formula  space group  method  result  experiment
LaPb6O7Br  Cmcm  r²SCAN+rVV10  shear elastic modulus 17.0 GPa; Young's modulus (Y) 43.0 GPa; Poisson's ratio 0.27; ρ_calc 8.37 g/cm³; bulk modulus B 27.8 GPa; AU 1.2  -
PtLa2Ge3  Pmm2  r²SCAN  shear elastic modulus 44.6 GPa; Young's modulus (Y) 115 GPa; Poisson's ratio 0.28; ρ_calc 8.21 g/cm³; bulk modulus B 86.3 GPa  -
Al2RuNi  P4/mmm  r²SCAN  shear elastic modulus 114 GPa; Young's modulus (Y) 287 GPa; Poisson's ratio 0.25; ρ_calc 7.05 g/cm³; bulk modulus B 194 GPa; AU 0.10  -
WCrO3  R-3  r²SCAN+U  shear elastic modulus 72 GPa; Young's modulus (Y) 195 GPa  -
Mn2TeS6  C2/m  r²SCAN+rVV10  shear elastic modulus 19.9 GPa; Young's modulus (Y) 50.2 GPa; Poisson's ratio 0.26; ρ_calc 3.84 g/cm³; bulk modulus B 27.5 GPa; AU 7.2  -
Al8La3Sr  R3m  r²SCAN  shear elastic modulus 47.4 GPa; Young's modulus (Y) 115 GPa; Poisson's ratio 0.21; ρ_calc 4.41 g/cm³; bulk modulus B 65.4 GPa; AU 0.02  -
LaBa5Te6  C2/m  r²SCAN+rVV10  shear elastic modulus 20.4 GPa; Young's modulus (Y) 51.5 GPa; Poisson's ratio 0.26; ρ_calc 5.37 g/cm³; bulk modulus B 36.3 GPa; AU 2.0  -
Ru2Ba2Ge2C  C2/m  r²SCAN  shear elastic modulus 33.1 GPa; Young's modulus (Y) 83.9 GPa; Poisson's ratio 0.27; ρ_calc 6.53 g/cm³; bulk modulus B 58.2 GPa; AU 0.69  -
InZn2SrGe  I4mm  r²SCAN  shear elastic modulus 32.4 GPa; Young's modulus (Y) 81.4 GPa; Poisson's ratio 0.26; ρ_calc 6.11 g/cm³; bulk modulus B 55.4 GPa; AU 0.01  -
SnHgCuAgTe4  I-4  r²SCAN+rVV10  shear elastic modulus 16 GPa; Young's modulus (Y) 44 GPa  -
CoNi2CuAl4  R-3m  r²SCAN  shear elastic modulus 94.0 GPa; Young's modulus (Y) 237 GPa; Poisson's ratio 0.26; ρ_calc 6.04 g/cm³; bulk modulus B 163 GPa; AU 1.1  -
ZrScSrAs3  P21/m  r²SCAN  shear elastic modulus 50 GPa; Young's modulus (Y) 123 GPa  -
La5Ti2O12  C2/m  r²SCAN  shear elastic modulus 51.0 GPa; Young's modulus (Y) 136 GPa; Poisson's ratio 0.33; ρ_calc 5.66 g/cm³; bulk modulus B 135 GPa; AU 0.16  -
Hf6IrSb2  P-62m  r²SCAN  shear elastic modulus 73 GPa; Young's modulus (Y) 186 GPa  -
Ca3GaAlSi2  Imm2  r²SCAN  shear elastic modulus 40.5 GPa; Young's modulus (Y) 97.3 GPa; Poisson's ratio 0.20; ρ_calc 2.70 g/cm³; bulk modulus B 53.0 GPa; AU 0.26  -
cubic germanium(II) telluride  -  r²SCAN+rVV10  shear elastic modulus 47.7 GPa; Young's modulus (Y) 111 GPa; Poisson's ratio 0.16; ρ_calc 6.33 g/cm³; bulk modulus B 54.4 GPa; AU 1.3  density = 5.97 g/cm³ (NaCl type, solid at the melting point); GeTe (R3m): shear modulus = 23.4 GPa (ultrasonic pulse-echo time of flight), bulk modulus = 49.9 GPa; GeTe (rhombohedral, R3m): Young's modulus = 58.5 GPa (ceramic, 300 K, derived from ultrasonic sound velocities), Poisson's ratio = 0.25 (ceramic, 300 K, derived from ultrasonic sound velocities)
CuLaSe2  P21/c  r²SCAN  shear elastic modulus 33.1 GPa; Young's modulus (Y) 84.6 GPa; Poisson's ratio 0.28; ρ_calc 6.40 g/cm³; bulk modulus B 62.4 GPa; AU 0.33  density = 6.65 g/cm³ (monoclinic, X-ray)
SrGdNiO4  I4mm  r²SCAN  shear elastic modulus 88 GPa; Young's modulus (Y) 223 GPa  -
Ge3I4Br2  P-3m1  r²SCAN+D4  shear elastic modulus 9 GPa  -
Ba12Pd6Sn  Im-3  r²SCAN  shear elastic modulus 10.6 GPa; Young's modulus (Y) 26.6 GPa; Poisson's ratio 0.26; ρ_calc 5.40 g/cm³; bulk modulus B 18.4 GPa; AU 0.28  -
Zr5Ge4  P41212  r²SCAN  shear elastic modulus 77.8 GPa; Young's modulus (Y) 195 GPa; Poisson's ratio 0.25; ρ_calc 7.13 g/cm³; bulk modulus B 132 GPa; AU 0.08  -
PtIr3B3  R-3  r²SCAN  shear elastic modulus 68.9 GPa; Young's modulus (Y) 188 GPa; Poisson's ratio 0.36; ρ_calc 15.4 g/cm³; bulk modulus B 220 GPa; AU 3.0  -